Calculations on ZrCu$_2$Zn (Fm$\bar{3}$m) with LDA yield a density of electronic states g(E) within roughly 0.2 eV on either side of the Fermi level of 0.333 states/eV per atom and a ⟨v$_F$⟩ of 5.488 10⁵ m/s.

With r2SCAN, we obtain for pyrochlore Tb$_2$Ti$_2$O$_7$ a √⟨u²⟩ per Cartesian component for Tb at 0 K of 0.039 angstrom, a √⟨u²⟩ per Cartesian component for Ti at 0 K of 0.047 angstrom and a √⟨u²⟩ per Cartesian component for O at 0 K of 0.055 angstrom.

With r²SCAN+rVV10, we obtain for a substitutional Pt impurity at the vanadium site in Cu3Au-type VIr$_3$ (sublattice concentration 1/8) a substitution energy of 2.7 eV.

Calculations on K$_2$NiP$_2$ (Cmcm) (evaluated at temperature T = 300 K) with r2SCAN yield a lattice heat conductivity of 1.6 W/(m·K), a κ$_L$ (isotopically pure) of 1.6 W/(m·K), a lattice contribution to the thermal conductivity with 100 nm grains of 1.3 W/(m·K), a lattice heat diffusivity of 1.0 mm²/s, a C$_V$/V of 1.57 MJ/(m³ K) and a mode-heat-capacity-weighted average anharmonic linewidth as a percentage of frequency of 2.8.

Calculations on Hf$_6$MnSe$_2$ (P$\bar{6}$2m) with r²SCAN + SOC yield a MCA constant of -1.94 MJ/m³, a magnetic anisotropy ΔE of -2.1 meV per magnetic atom and a spin-only magnetisation of 0.13 T.

With r²SCAN+rVV10, we obtain for a PrMg(100) [Pm$\bar{3}$m]/Cu$_2$ZnGeSe$_4$(001) [I$\bar{4}$2m] junction (remark: this method failed a lab check: work of separation) an ideal work of separation (W$_{sep}$) of 3.30 J/m^2.

With r2SCAN, we obtain for FeNi$_6$Cu (P$\bar{6}$m2) (remark: metallic, and in good metals electrons carry most of the heat) a bulk modulus divided by modulus of rigidity of 2.41, a longitudinal sound velocity of 5.95 km/s, a shear wave velocity of 3.07 km/s, a mean sound velocity v$_m$ of 3.44 km/s, a Debye temperature (Θ$_D$) of 463 K and an amorphous limit of the lattice thermal conductivity of 1.4 W/(m·K).

Calculations on Ca(N3)2·2H2O (P21/c) with r²SCAN+rVV10 yield a m$_e$* at 4° from a of 3.7 mₑ, an effective electron mass at 4° to the ab-plane normal of 8.2 mₑ and an electron effective mass m$_e$* along the b direction of 10 mₑ.

Calculations on Pd5Sb2Se2 (C2/m) with r2SCAN yield an unscreened free-electron (Drude) plasma energy of 3.47 eV, a minimum unscreened ħω_p over polarizations of 2.84 eV, a lowest bulk plasmon energy of 13.79 eV, a localized surface plasmon resonance quality factor −ε$_1$/ε$_2$ at 633 nm of 0.55, a solar energy absorption of an opaque layer of 36 % and a luminous transmittance T$_{lum}$ for a 10 nm thin film of 28 %.

With HSE06, we obtain for Na$_2$CdSiSe$_4$ (I$\bar{4}$2m) a strong optical absorption onset E$_{onset}$ at 10 μm⁻¹ of 3.624 eV, a 589 nm reflectivity of 14.85 %, an index of refraction at 589 nm of 2.254, a k (589 nm) of 0.000, an index of refraction at 193 nm of 2.123 and a k (193 nm) of 0.993.

Calculations on YHfPt4Si2 (P-6m2) (on the lattice of YHfPt4Ga2) with BEEF-vdW yield a calculated energy gap of 0.0 eV.

With r²SCAN with HSE06 band edges, we obtain for a native F interstitial in BaZnF$_4$ (Cmc2$_1$) a number of unpaired electrons (q = 0) of 1 and a number of unpaired electrons (q = -1) of 0.00.

Calculations on HgPSeS$_2$ (P$\bar{1}$) with r²SCAN+rVV10 yield a calculated smallest direct gap of 2.12 eV and a calculated E$_{gap}$ with SO coupling of 1.76 eV.

Calculations on an AgSbSe$_2$F$_6$(100) slab (C2/c) (outermost layer AgF$_2$, subsurface F, from the bulk band edges) with r2SCAN yield an E$_{vac}$ − E$_{VBM}$ of 7.9 eV.

With HSE06 + SOC, we obtain for Ca5Sb3F (I4/mcm) an intrinsic carrier density at 600 K of 1.7e+16 cm⁻³ and an intrinsic carrier density at 900 K of 4.8e+17 cm⁻³.

Calculations on CrSO$_4$·3H$_2$O (Cc) with r²SCAN+U yield a B$_0$ of 42 GPa.

Calculations on Fm-3m NaCl(100) on I4/mmm La2O2Te(102) with r²SCAN+rVV10 yield an ideal work of separation (W$_{sep}$) of 0.627 J/m^2, a smallest cross-interface atomic separation of 2.34 angstrom and an interface dipole of 0.190 eV.

Calculations on C$_{12}$H$_{10}$O$_{12}$Pb$_3$ (C2/c) with r²SCAN shifted to the HSE06 gap + SOC yield a 589 nm refractive index along an indicatrix axis inclined at 17° to a of 1.85, a n (λ = 589 nm, E at 20° to c) of 1.89 and a n$_b$(589 nm) of 1.91.

Calculations on NbMoTe$_4$ (P$\bar{6}$m2) (gap: HSE06, wavelength: 365, period: 100, width: 30, height: 250) with r²SCAN, with independent particles yield an index of refraction of the film at 365 nm of 3.76 and a thin-film extinction coefficient (k) at λ = 365 nm of 2.01.

With TM, we obtain for Sn$_2$Si$_5$C$_4$Ge$_3$ (R3m) (at 0.5 GPa) a density of electronic states g(E) within roughly 0.4 eV on either side of the Fermi level of 0.190 states/eV per atom.

With r2SCAN, we obtain for Ni$_3$Pt$_4$Sb (I4/mmm) an imaginary part of the dielectric constant due to interband transitions at 0.5 eV of 84, an imaginary part of the dielectric constant due to interband transitions at 0.75 eV of 56, an imaginary part of the dielectric constant due to interband transitions at 1 eV of 45, an imaginary part of the dielectric constant due to interband transitions at 1.25 eV of 35, an imaginary part of the dielectric constant due to interband transitions at 1.5 eV of 33 and an imaginary part of the dielectric constant due to interband transitions at 2 eV of 26.

With r²SCAN+U, we obtain for Sr$_3$Fe$_3$SbSi$_2$O$_{14}$ (P321) (remark: without LO-TO splitting) a maximum zone-center phonon frequency (no LO-TO splitting) of 987 1/cm.

With r2SCAN, we obtain for CoPdSb (P4/nmm) an imaginary part of the dielectric constant due to interband transitions at 3 eV of 13 and an imaginary part of the dielectric constant due to interband transitions at 5 eV of 7.3.

Calculations on hexagonal TaSi$_2$ with PBE yield a magnetization M of 0.0 μB/atom.

With r²SCAN+U, we obtain for delafossite AgFeO$_2$ (R$\bar{3}$m) a V/N of 12 A^3/atom. In experiments on it, the volume is 12.39 Å³/atom (diffraction).

Calculations on Ca$_3$Al$_8$RhO$_{16}$ (Cm) with HSE06 yield a calculated energy gap of 3.4 eV.

With r2SCAN, we obtain for Eu$_2$AmTaO$_6$ (P2$_1$/c) an E$_{hull}$ of 7 meV per atom, a cohesive energy of the solid of 6.43 eV atom⁻¹, a mass density of 9.46 g/cm^3 and a ΔE$_f$ with SOC of -3.274 eV atom⁻¹.

Calculations on Ba4YFe3O12 (P-1) with r²SCAN+U yield an energy separation to the next valence band of the same spin of 0.30 eV.

Calculations on CrCoNi$_{14}$ (Amm2) with r²SCAN + SOC yield a spin-only magnetisation of 0.98 T.

Calculations on YO (Pmmn) with r2SCAN yield a d$_{NN}$(Y–O) of 2.22 angstrom.

Calculations on BaAlF5 (P212121) with r2SCAN yield an E$_{hull}$ of 0.0 meV per atom, a cohesive energy of the solid of 5.50 eV atom⁻¹ and a mass density of 4.59 g/cm^3. When BaAlF5 (P212121) is measured, the density is 4.53 g/cm³ (α, orthorhombic, powder).

Calculations on C$_{13}$H$_{14}$O$_5$ (P2$_1$) with r²SCAN+rVV10 yield an elastic modulus c$_{11}$ of 24.9 GPa, an elastic modulus c$_{12}$ of 7.0 GPa, an elastic modulus c$_{13}$ of 7.9 GPa, an elastic modulus c$_{22}$ of 38.0 GPa, an elastic modulus c$_{23}$ of 16.2 GPa and an elastic modulus c$_{33}$ of 17.8 GPa.